Calculated properties

crystal; space group; case; functional; remark; result; experiment
LaMgAl11O19; P63mc; -; DFT (r2SCAN); -; "pressure derivative of the band gap 27.3 meV/GPa; calculated volume deformation potential of the band gap a_V -5.56 eV; calculated direct-gap volume deformation potential a_V -5.94 eV; bulk modulus under hydrostatic loading 204 GPa"; -
bismuthinite (bismuth sulfide); Pnma; (101) surface plane, terminated by S over S, from the bulk band edges; r2SCAN+rVV10; -; surface electron affinity 4.7 eV; -
diamond cubic Si; Fd-3m; -; LAK; -; cell volume per atom 20 Å³/atom; volume = 20.02 Å³/atom (298 K, diffraction)
rubidium metaborate; R-3c; -; r2SCANh; -; enthalpy of formation -2.5 eV per atom; formation enthalpy = -232 kcal/mol (298 K)
monolayer WS2 on Ru(11-20); -; -; r2SCAN+rVV10 with HSE06 band edges; this method failed a lab check: a barrier's change between two contacts, against spectra; "n-SBH 0.895 eV; p-SBH 1.17 eV"; -
NiFeIr2; I-4m2; -; PET-OMat-S (machine-learned potential); -; "C44 144.7 GPa; Poisson's ratio (Voigt–Reuss–Hill average) 0.245; longitudinal wave velocity of the polycrystalline aggregate 4.605 km/s; v_t (polycrystal) 2.676 km/s; Debye temperature from elastic wave velocities 376.3 K"; -
4H-silicon carbide; P63mc; Al_Si-Mg_Si pair; hybrid DFT (HSE06); -; "binding energy E_b (positive = bound) for E_F at the VBM 0.22 eV; binding energy E_b (positive = bound) for E_F at midgap -0.70 eV; binding energy E_b (positive = bound) for E_F at the CBM -0.95 eV; binding energy E_b (positive = bound) for neutral defects 0.54 eV"; -
Mg5Ag6Au; Immm; -; DFT (r2SCAN); -; enthalpy of formation -0.2 eV per atom; -
Sr5CsN10; P4/mmm; -; r2SCAN+rVV10; -; magnetic moment 0.1 μ_B/atom; -
HfNa4Te4; I-42m; -; hybrid DFT (HSE06); -; calculated energy band gap 2.9 eV; -
TbHg(110) covered by Pd16S7(110); -; -; r2SCAN+rVV10; -; "separation work 3.38 J/m^2; minimum distance across the interface d_min 2.62 Å; contact potential difference Φ(film) − Φ(substrate) 1.23 eV"; -
alpha-Gd2NCl3; -; -; DFT (r2SCAN); -; "per-atom electron population of the occupied Cl(3p) states 5.4; occupied Cl 3p band center relative to the valence band maximum -2.79 eV"; -
Mo2SrSi2C; P4/mmm; -; DFT (r2SCAN); -; "σ_abs/V for a small spherical nanoparticle in water at λ = 400–700 nm 14 μm²/μm³; σ_abs/V for a small spherical nanoparticle in water at λ = 700–1350 nm 4.3 μm²/μm³"; -
AlNiFrF6; Imma; temp. 300 K; r2SCAN+U; -; "lattice contribution to the thermal conductivity 2.2 W/m-K; κ_lat without phonon-isotope scattering 2.3 W/m-K; lattice thermal conductivity at a crystallite size of 100 nm 1.9 W/m-K; phonon thermal diffusivity 0.95 mm²/s; constant-volume volumetric heat capacity ρc_v 2.36 MJ/(m³ K); heat-capacity-weighted relative anharmonic linewidth (% of phonon frequency) 2.4"; -
PaPb2Cl8; C2/m; -; hybrid DFT (HSE06); -; calculated minimum direct band gap 2.95 eV; -
ZrGaBiO5; C2/c; valence-band holes; HSE06+SOC; -; "Seebeck coefficient α for a doping density of 1e+18/cm³ at room temperature 504 μV K⁻¹; Seebeck coefficient α for a doping density of 1e+19/cm³ at room temperature 308 μV K⁻¹; Seebeck coefficient α for a doping density of 1e+20/cm³ at room temperature 134 μV K⁻¹; Seebeck coefficient α for a doping density of 1e+21/cm³ at room temperature 64 μV K⁻¹"; -
olivine-type SnMg2S4; -; -; DFT (r2SCAN); -; "calculated minimum direct band gap 2.68 eV; calculated E_g^SOC 2.66 eV"; band gap = 2.05 eV (orthorhombic, approximate)
In2PdLa6; P-62m; -; DFT (r2SCAN); -; density 6.65 g/cc; -
LaYNi4In2; Pmm2; -; DFT (r2SCAN); -; "elastic modulus c11 149 GPa; elastic modulus c12 65.7 GPa; elastic modulus c13 76.1 GPa; elastic modulus c22 161 GPa; elastic modulus c23 38.4 GPa; elastic modulus c33 144 GPa"; -
IrCuCa2O6; C2/m; -; DFT (r2SCAN); -; "d_NN(Ir–O) 1.91 Å; d_NN(Cu–O) 1.94 Å; d_NN(Ca–O) 2.26 Å"; -
ScLi8O6; R-3; -; hybrid DFT (HSE06); -; calculated band gap in one spin channel 7.42 eV; -
Gd2SCl4; C2/c; -; DFT (r2SCAN); -; "rms vibrational amplitude of Gd in the a direction at 298 K 0.109 Å; b-axis RMS displacement of Gd at 298 K 0.097 Å; rms vibrational amplitude of gadolinium in the c direction at 298 K 0.087 Å; rms vibrational amplitude of S in the a direction at 298 K 0.099 Å; b-axis RMS displacement of S at 298 K 0.099 Å; rms vibrational amplitude of sulfur in the c direction at 298 K 0.087 Å"; -
SnMg2SiAs4; I-4; point defect Mg_Sn; DD-RSH-CAM; further charges may be stable; "charge-state transition level (-1/-2) referenced to the VBM 0.80 eV; charge-state transition level (-1/-2) under the CBM 1.27 eV"; -
VCdF6; P-1; -; r2SCAN+U; -; calculated minimum direct band gap 1.42 eV; -